DFT results

According to r2SCAN, orthorhombic intermetallic HfTaW (Imma) (remark: metallic, and in good metals electrons carry most of the heat) has an electronic thermal conductivity by Wiedemann Franz at 300 K of 24 W/(m K), a bulk over shear modulus of 3.01, a longitudinal sound speed of 4.22 km/s, a transverse sound speed of 2.03 km/s, a mean sound speed of 2.28 km/s, a Debye temperature of 254 K and a minimum lattice thermal conductivity of 0.65 W/(m K). According to r2SCAN, Rh2HfGa (I4/mmm) (remark: metallic, and in good metals electrons carry most of the heat) has an electronic thermal conductivity by Wiedemann Franz at 300 K of 47 W/(m K), a bulk over shear modulus of 2.45, a longitudinal sound speed of 5.08 km/s, a transverse sound speed of 2.61 km/s, a mean sound speed of 2.93 km/s, a Debye temperature of 351 K and a minimum lattice thermal conductivity of 0.93 W/(m K). At the r2SCAN level, LaNiC2 (Amm2) (remark: metallic, and in good metals electrons carry most of the heat) shows an electronic thermal conductivity by Wiedemann Franz at 300 K of 9.2 W/(m K), a bulk over shear modulus of 1.70, a longitudinal sound speed of 6.16 km/s, a transverse sound speed of 3.53 km/s, a mean sound speed of 3.92 km/s, a Debye temperature of 486 K and a minimum lattice thermal conductivity of 1.3 W/(m K). Experiment gives it a Debye temperature of 445 K (orthorhombic Amm2, calorimetric, low-temperature specific heat). According to r2SCAN, ZrZn2Ga (P4/mmm) (remark: metallic, and in good metals electrons carry most of the heat) has an electronic thermal conductivity by Wiedemann Franz at 300 K of 57 W/(m K), a bulk over shear modulus of 1.49, a longitudinal sound speed of 5.36 km/s, a transverse sound speed of 3.19 km/s, a mean sound speed of 3.53 km/s, a Debye temperature of 414 K and a minimum lattice thermal conductivity of 1.0 W/(m K). At the r2SCAN level, orthorhombic tantalum tungsten germanide Ta2WGe6 (C222) (remark: metallic, and in good metals electrons carry most of the heat) shows an electronic thermal conductivity by Wiedemann Franz at 300 K of 16 W/(m K), a bulk over shear modulus of 1.42, a longitudinal sound speed of 5.37 km/s, a transverse sound speed of 3.24 km/s, a mean sound speed of 3.58 km/s, a Debye temperature of 425 K and a minimum lattice thermal conductivity of 1.0 W/(m K). According to r2SCAN, Ti4RhCu (P4/mmm) (remark: metallic, and in good metals electrons carry most of the heat) has an electronic thermal conductivity by Wiedemann Franz at 300 K of 31 W/(m K), a bulk over shear modulus of 2.14, a longitudinal sound speed of 6.15 km/s, a transverse sound speed of 3.30 km/s, a mean sound speed of 3.68 km/s, a Debye temperature of 442 K and a minimum lattice thermal conductivity of 1.2 W/(m K). According to r2SCAN, tetragonal intermetallic CoRu4Al5 (P4/mmm) (remark: metallic, and in good metals electrons carry most of the heat) has an electronic thermal conductivity by Wiedemann Franz at 300 K of 78 W/(m K), a bulk over shear modulus of 1.80, a longitudinal sound speed of 6.86 km/s, a transverse sound speed of 3.87 km/s, a mean sound speed of 4.31 km/s, a Debye temperature of 546 K and a minimum lattice thermal conductivity of 1.5 W/(m K). At the r2SCAN level, trigonal hafnium titanium carbide Hf2TiC3 (P-3m1) (remark: metallic, and in good metals electrons carry most of the heat) shows an electronic thermal conductivity by Wiedemann Franz at 300 K of 52 W/(m K), a bulk over shear modulus of 1.31, a longitudinal sound speed of 6.93 km/s, a transverse sound speed of 4.27 km/s, a mean sound speed of 4.71 km/s, a Debye temperature of 617 K and a minimum lattice thermal conductivity of 1.7 W/(m K).